We ran r2SCAN with spin-orbit coupling on LiH (P63/mmc) (temperature: 600, doping: 20) and found that its conductivity mass with 10²⁰ electrons per cm³ at 600 K is 0.61 mₑ, its peak power factor with electrons at 600 K for 10 fs is 31.5 μW/(cm K²), its peak power factor with electrons at 600 K for 10 fs along the best axis is 36.7 μW/(cm K²), its conductivity mass with 10²⁰ holes per cm³ at 600 K is 1.27 mₑ, its peak power factor with holes at 600 K for 10 fs is 70.7 μW/(cm K²) and its peak power factor with holes at 600 K for 10 fs along the best axis is 107.3 μW/(cm K²).
We ran PBEsol on cubic BaF2 (Fm-3m) (at 8 GPa) and found that its volume is 17.4 Å³/atom. As measured, BaF2 (Fm-3m) at ambient pressure has a volume of 19.86 Å³/atom (diffraction).
We ran PBEsol on VTaCN (P-6m2) and found that its lowest optical phonon at the zone centre (negative if imaginary) is 211.9 cm⁻¹.
We ran r2SCAN on MgMnVO4 (Imma) and found that its largest atomic moment is 3.88 μB.
We ran DD-RSH-CAM with spin-orbit coupling on BaHgS2 (Pmc21) and found that its calculated excess of the least direct gap over the band gap by DD-RSH-CAM is 0.07 eV.
We ran EAM (force field) on hcp Re (+2.4% (0001) biaxial strain, out-of-plane dimension fixed) and found that its lowest optical phonon at the zone centre (negative if imaginary) is 131.2 cm⁻¹.
We ran r2SCAN on Rb2BaCeO4 (C2/m) and found that its formation energy is -2.63 eV/atom.
When TaWCN (P3m1) (3/3 superlattice) is calculated with SCAN, the density of states within about 0.4 eV of the Fermi level is 0.368 states/eV per atom.
We ran HSE06 on Ba2IrCl (R-3m) and found that its calculated band gap is 1.05 eV.
We ran r2SCAN on AgAsTeO6 (R3) and found that its density is 5.44 g/cm³, its energy above competing phases is 29 meV/atom and its cohesive energy is 3.74 eV/atom.
When Hf2CuAl (Fm-3m) is calculated with PBEsol (remark: doubtful), the density of states within about 0.2 eV of the Fermi level is 0.372 states/eV per atom.
When Al-doped 4H-SiC (10^18.35 cm⁻³) grown at 1200 °C with an anion share of 1 is calculated with r2SCAN (remark: an upper limit), the log10 of the compensating charge per cm³ is 12.
When CuPt-type In0.5Ga0.5P is calculated with PET-OMAD-S (machine-learned potential), the formation energy is -0.27 eV/atom.
We ran r2SCAN+U on CrGe2O6 (Amm2) and found that its energy above competing phases is 19 meV/atom.
When ordered Sn0.25Si0.25Ge0.5 (P-4m2) is calculated with SCAN, the calculated band gap is 0.20 eV.
We ran HSE06 on GaSiP (P21) and found that its formation energy is -0.20 eV/atom.
We ran PBEsol on ceria (CeO2) and found that its hole mass (harmonic mean over directions) is 1.348 m_e.
We ran r2SCAN on BAs (R3m) and found that its bulk modulus is 141 GPa. As measured, BAs (zinc blende, F-43m) has a bulk modulus of 148 GPa.
We ran HSE06+D3 on SrBi2Se2S2 (R-3m) and found that its net magnetic moment is 0.00 μB/atom.
We ran LDA (VWN) on P replacing C (next to 6 Zr) in Zr4Nb2C3N3 (P-3m1) (P doping level: 11.1%) and found that its density of states within about 0.4 eV of the Fermi level is 0.303 states/eV per atom.
When Bi2TeS2 (R3m) is calculated with r2SCAN, the energy above competing phases is 19 meV/atom.
When PbSb2O6-type SrSb2O6 (P-31m) is calculated with LDA, the mean electron effective mass is 0.39 m_e.
When hexagonal ReB2 is calculated with PBEsol, the bulk modulus is 362 GPa. In experiments on it, the bulk modulus is 383 GPa (hexagonal ReB2 type, 295 K, resonant ultrasound spectroscopy).
We ran PBEsol on ordered Hf0.25Ti0.75C (P4/mmm) and found that its bulk modulus is 257 GPa.